formula, space group, case, method, result, expt.
2H delafossite AgInO₂, -, -, r2SCAN meta-GGA, stiffness coefficient c11 182 GPa; stiffness coefficient c12 75.3 GPa; stiffness coefficient c13 87.1 GPa; stiffness coefficient c33 324 GPa; stiffness coefficient c44 10.0 GPa, -
CO₂, R-3m, -, DFT-LDA, mean atomic volume 12 Å³/atom, "CO2 (Pa-3): volume 14.82 Å³/atom (150 K, diffraction)"
RbHgIrCl₆, P312, -, r2SCAN+rVV10, closest Ir–Cl contact distance 2.34 Å; closest Hg–Cl contact distance 2.69 Å; closest Rb–Cl contact distance 3.22 Å, -
Rb₄PtAs₂, R-3m, "(11-20) slab, 5.8 Å film", MS-B86bl, electron work function 1.2 eV, -
Fr₂MnTe₂, Ibam, -, r2SCAN+rVV10, conduction-band effective mass 0.31 mₑ, -
Au₄Cu₂Zn₃, C2/m, "(001) slab, 11.8 Å film", DFT (PBEsol), specific surface energy 1.0 J m-2, -
bixbyite In₂O₃, -, "interstitial copper diffusion, +1 charge state", r2SCAN meta-GGA, ΔE_m for 3D migration 0.41 eV, -
KZnBe₃F₉, P-6c2, -, r2SCAN meta-GGA, ε_inf 1.86; ionic part of the relative permittivity 2.69; n 1.36; linear birefringence 0.005; sub-gap reflectivity R 0.024; electronic polarisability 9.56 Å³ per formula unit, -
defect chalcopyrite HgGa₂Te₄, I-4, -, r2SCAN shifted to the HSE06 gap+SOC, RI (long-wavelength limit) 3.13; ε_inf 9.80; n at 589 nm 3.90; long-wavelength birefringence 0.029; Δn at 589 nm 0.082; direct absorption edge (α = 1 μm⁻¹) 1.40 eV, -
AgGaO₂, R3m, -, r2SCAN meta-GGA, mean atomic volume 12 Å³/atom, "AgGaO2 (Pna21): volume 13.59 Å³/atom (293 K, diffraction)"
BaPd₃S₄, Pm-3n, -, r2SCAN meta-GGA, mean atomic volume 20 Å³/atom, -
CaC₂, P2, -, r2SCAN meta-GGA, rigidity modulus 19 GPa; tensile modulus 51 GPa, -
In₂GaNpCl₆, R3, -, r2SCAN+rVV10, computed band gap 1.8 eV, -
Ti6Cr2C3N5, P1, -, DFT (PBEsol), unit-cell edge length a 2.975 Å; length of lattice vector b 6.633 Å; c-axis length 7.849 Å, -
ordered Sb₂Te₀.₅S₂.₅, Pmc2₁, -, r2SCAN+D4, enthalpy of formation -0.3 eV per atom, -
Sr4PaNp3N8, R-3m, -, r2SCAN meta-GGA, ρλ along the worst axis 114 ×10⁻¹⁶ Ω m²; spin polarization of the current 100 %, -
CuRuO₄, I4₁/a, -, r2SCAN+U+rVV10, closest Ru–O contact distance 1.75 Å; closest Cu–O contact distance 2.00 Å, -
Cs₃MnZr₇Cl₂₀, R-3c, -, r2SCAN+rVV10, mean Bader charge on cesium atoms 0.89 e; mean Bader charge on manganese atoms -2.02 e; mean Bader charge on zirconium atoms 1.93 e; mean Bader charge on chlorine atoms -0.71 e, -
hexagonal antiperovskite Ba₃SbN, -, -, r2SCAN+rVV10, enthalpy of formation -1.1 eV per atom, -
ordered Ba₃As₀.₅P₁.₅, R3, -, HSE06+SOC, "S_a (undoped, 900 K) -639 μV K⁻¹; intrinsic Seebeck coefficient along the c axis at 900 K -691 μV K⁻¹", -
PbMg₃Zn₁₂Te₁₆, I-4m2, -, HSEsol, computed energy gap including spin-orbit interaction 1.03 eV; calculated density 5.40 g cm⁻³; ΔE vs. competing phases 48 meV atom⁻¹, -
Sc₈Te, I4/mmm, -, r2SCAN meta-GGA, lightness (L*) 76; CIE a* -2; b* 7; colour coordinate C* (CIELAB) 7, -
T2-MgAl₂C₂, P-3m1, -, G0W0 from r2SCAN, offset of the lowest direct bandgap above the fundamental bandgap in one-shot GW before excitonic corrections 1.31 eV, -
CdO, R3m, -, r2SCAN meta-GGA, m_e* in the ab plane 0.058 mₑ; conduction-band effective mass along c 0.078 mₑ, "CdO (Fm-3m): electron mass 0.3 m_e, electron mass 0.2 m_e (300 K)"
TiNiPtZn, I-4m2, "inner-shell 2p electrons of Zn atoms, reference: zinc, in space group 194", r2SCAN meta-GGA, binding energy E_B (E_F = 0) 1021.58 eV; core-electron binding energy shift (ΔCEBE) -0.22 eV; initial-state contribution to the core-level shift -0.20 eV; final-state contribution to the core-level shift -0.03 eV, -
L12 HfPt₃, -, -0.75% biaxial strain in the (001) plane, DFT-LDA, frequency of the lowest Γ-point optical mode (negative values denote imaginary frequencies) 118.7 1/cm, -
V₂PtN, P6₃/mmc, -, r2SCAN meta-GGA, mean atomic volume 12 Å³/atom, -
Pd2SnGe, Pmn21, -, r2SCAN meta-GGA, stiffness coefficient c44 75.7 GPa; stiffness coefficient c55 60.0 GPa; stiffness coefficient c66 74.5 GPa, -
reidite-type HfSiO₄, -, -, r2SCAN+rVV10, mean atomic volume 10 Å³/atom, HfSiO4 (I41/amd): volume 10.73 Å³/atom (diffraction)
KCaSbCl6, P312, -, HSE06 hybrid DFT, computed band gap 4.4 eV, -
MnNb3S6, P6322, -, r2SCAN meta-GGA, pressure shift rate of the highest-frequency vibrational mode 3.9 cm-1/GPa; −d ln ω_max/d ln V 0.67; lowest Grüneisen parameter among modes from 50 cm-1 upward 0.47; K 71 GPa, -
Hf₂TiC₃, P-3m1, -, r2SCAN meta-GGA, rigidity modulus 189 GPa; tensile modulus 453 GPa; ν 0.20; calculated density 10.4 g cm⁻³; B 247 GPa; universal elastic anisotropy index 0.00, -